1. Rb2SnZn2Te4 in P-1, neutral Te vacancy (3-fold site), 27-atom cell: DD-PBE0+SOC calculated widest gap near the Fermi level 0.831 eV, calculated gap between filled and empty levels 0.831 eV
2. Cu2SiS3 in Cm, Cl substituting for S (next to 3 Cu and 1 Si), 1 in 18: hybrid DFT (HSE06) calculated widest gap near the Fermi level 1.022 eV, calculated gap between filled and empty levels 1.022 eV, net spin moment of the cell 1 μB, largest spin moment on one atom 0.203 μB; vs measured: undoped Cu2SiS3 (Cc): band gap 2.56 eV (powder)
3. MgPb2S3 in Immm, #71, neutral antisite S on the Pb sublattice, calculated in a cell of 30 atoms: r²SCAN-L calculated widest gap near the Fermi level 1.073 eV, calculated gap between filled and empty levels 0.000 eV
4. AgBiW2O8 in I-4, #82, neutral O self-interstitial, calculated in a cell of 24 atoms: DD-RSH-CAM calculated widest gap near the Fermi level 2.930 eV, calculated gap between filled and empty levels 1.612 eV
5. ReO3-type WO3, Ga substitutional on W, 1 in every 8 substituted: DFT (r2SCAN) (remark: doubtful) calculated widest gap near the Fermi level 0.425 eV; vs measured: undoped WO3 (P21/c): band gap 2.7 eV (indirect)
6. HgTeSe2 in C2/m, #12, neutral antisite Hg on the Te sublattice, calculated in a cell of 36 atoms: DFT-LDA calculated widest gap near the Fermi level 0.212 eV, calculated gap between filled and empty levels 0.212 eV
7. BeAs2 in P21/c, #14: SCAN+rVV10 calculated widest gap near the Fermi level 0.967 eV, calculated gap between filled and empty levels 0.967 eV
8. MgPb2SnS4 in P-1, #2, Zn substitutional on Mg, 1 in every 4 substituted: HISS (remark: doubtful: the cells may differ in a second way, such as a distortion that only some of them made, so their differences needn't come from the stated change) calculated widest gap near the Fermi level 2.026 eV, calculated gap between filled and empty levels 2.026 eV
9. Hg3Zn5S4Se4 in Pm: DFT (PBEsol) calculated widest gap near the Fermi level 0.411 eV, calculated gap between filled and empty levels 0.411 eV
10. kesterite-type Cu2ZnSnS4: DD-PBE0 calculated widest gap near the Fermi level 0.918 eV, calculated gap between filled and empty levels 0.918 eV
11. GaAl5As3Sb3 in Cm: DFT (PBEsol) (remark: doubtful: it relaxed to a cell whose proportions differ from the given one's by over 8%) calculated widest gap near the Fermi level 0.561 eV, calculated gap between filled and empty levels 0.561 eV
12. KNaCuAs in P21/m, #11, Cd substitutional on Cu, 1 in every 8 substituted: AM05 calculated widest gap near the Fermi level 0.713 eV, calculated gap between filled and empty levels 0.000 eV
13. ordered Cd0.25Hg0.75Se in Pmn21, #31, Sb substitutional on Hg (site 2 of 2), Sb doping level: 16.7%: hybrid DFT (HSE06) calculated widest gap near the Fermi level 0.945 eV, calculated gap between filled and empty levels 0.000 eV
14. FeAsO4 in P-1: DFT (PBEsol) (remark: doubtful: two programs disagree under PBEsol) calculated widest gap near the Fermi level 0.983 eV, calculated gap between filled and empty levels 0.983 eV
15. stannite-type Ag2ZnSnS4: BLYP (remark: doubtful) calculated widest gap near the Fermi level 0.358 eV
16. Ga4PAs2Sb in Pm, #6: hybrid DFT (HSE06) calculated widest gap near the Fermi level 0.658 eV, calculated gap between filled and empty levels 0.658 eV